First-principles data

With HSE06 hybrid DFT, we obtain for KMnP3O9 (space group R3) a calculated minimum direct band gap of 5.34 eV.
Calculations on Zn2SiO5 (space group Imm2) with HSE06 hybrid DFT yield a calculated minimum direct band gap of 4.40 eV and a calculated E<sub>gap</sub> with SO coupling of 4.38 eV.
With r2SCAN meta-GGA, we obtain for Sr2YNbO6 (space group P21/c) a calculated minimum direct band gap of 3.87 eV. In the lab, Sr2YNbO6 (P21/c) shows a band gap of 3.9 eV (powder, diffuse reflectance).
Calculations on FNbO<sub>4</sub>Zr (space group P222<sub>1</sub>) with HSEsol yield a calculated minimum direct band gap of 4.79 eV, a calculated E<sub>gap</sub> with SO coupling of 4.74 eV, a ρ of 4.89 g/cm3 and an energy relative to the most stable decomposition products of 43 meV atom⁻¹.